Calculated properties

tetragonal Ca2Ga2Rh5Sn (P4/mbm)
functional: DFT-r2SCAN
Fermi-level DOS including spin-orbit effects: 0.30 per eV per atom

tetragonal ordered ZnS0.2Se0.8 (I4/mmm)
functional: HSEsol
theoretical band-gap energy: 0.00 eV
measured: ZnS0.2Se0.8 (P63mc): band gap = 2.84 eV (nanostructure, UV-vis absorption edge)

Cs2HgI2F2 (I4/mmm)
functional: r2SCAN+rVV10
EFG tensor eigenvalue V_zz for Cs: 6.87 ×10²¹ V/m²
EFG asymmetry parameter η at the Cs site: 0.00
magnitude of e²qQ/h at the Cs site: 0.570 MHz
Cs NQR frequency ν_NQR (highest line): 0.122 MHz
EFG tensor eigenvalue V_zz for I: 55.9 ×10²¹ V/m²
EFG asymmetry parameter η at the I site: 0.00

monoclinic BaF5Sc (C2/c)
functional: DFT-r2SCAN
remark: has imaginary modes
most negative phonon frequency: -134 1/cm
maximum phonon wavenumber: 591 1/cm
highest zone-center longitudinal optical phonon frequency: 591 1/cm

thortveitite-type manganese(II) pyrovanadate, -0.8% (001) biaxial strain
functional: DFT-HSE06
volume: 12.8 Å3/atom
measured: unstrained Mn2V2O7 (C2/m): volume = 12.85 Å³/atom (diffraction)

cubic AlCoIrSc (F-43m)
functional: DFT-r2SCAN
number of 3p electrons per aluminum atom in filled states: 2.4
barycentre of the filled part of the Al 3p band referenced to the Fermi energy: -3.74 eV

trigonal Nb6Te8Zn (P-3)
functional: DFT-r2SCAN
EFG tensor eigenvalue V_zz for Zn: 0.63 ×10²¹ V/m²
EFG asymmetry parameter η at the Zn site: 0.00
magnitude of e²qQ/h at the Zn site: 1.86 MHz
Zn NQR frequency ν_NQR (highest line): 0.559 MHz
EFG tensor eigenvalue V_zz for Nb: -3.49 ×10²¹ V/m²
EFG asymmetry parameter η at the Nb site: 0.53

tetragonal HfRuTi4 (P4/mmm)
functional: DFT-HSE06
theoretical band-gap energy: 0.00 eV

monoclinic Ba2LaO6Ta (P21/c), conduction-band electrons
functional: HSE06 + SOC
thermoelectric power at 600 K and a carrier density of 1e+18 cm⁻³: -670 μV K⁻¹
thermoelectric power at 600 K and a carrier density of 1e+19 cm⁻³: -472 μV K⁻¹
thermoelectric power at 600 K and a carrier density of 1e+20 cm⁻³: -279 μV K⁻¹
thermoelectric power at 600 K and a carrier density of 1e+21 cm⁻³: -121 μV K⁻¹

monoclinic K2Pb2S2Te (C2/m)
functional: r2SCAN shifted to the HSE06 gap + SOC
absorption threshold for vertical transitions at α = 10 μm⁻¹: 1.68 eV
maximum theoretical PV efficiency for a 0.5-micrometer-thick absorber (direct absorption only): 29.3 %

tetragonal sodium tetrahydridoborate (P42/nmc)
functional: DFT-r2SCAN
Pugh ratio (K/G): 1.82
longitudinal sound velocity: 5.73 km/s
shear sound velocity: 3.22 km/s
mean acoustic wave velocity: 3.59 km/s
Debye characteristic temperature: 515 K
lower limit of lattice thermal conductivity: 1.6 W/mK

cubic Au3V (Pm-3m)
functional: DFT-r2SCAN
bulk modulus K: 133 GPa

orthorhombic CaMgZn (Pnma)
functional: DFT-r2SCAN
remark: metallic, and in good metals electrons carry most of the heat
Pugh ratio (K/G): 2.01
longitudinal sound velocity: 4.65 km/s
shear sound velocity: 2.54 km/s
mean acoustic wave velocity: 2.84 km/s
Debye characteristic temperature: 291 K
lower limit of lattice thermal conductivity: 0.64 W/mK

monoclinic Cs2S2SeSi (C2/m)
functional: DFT-r2SCAN
r2SCAN gap without SOC: 3.14 eV

film of cubic BaSnO3 (100) on tetragonal ThOTe (001)
functional: r2SCAN+rVV10
ideal work of separation: 0.503 J/m2
shortest interatomic distance across the interface: 3.13 Å
interfacial dipole energy: 1.03 eV

Rb2Co3S4 (Ibam)
functional: DFT-HSE06
theoretical band-gap energy: 2.61 eV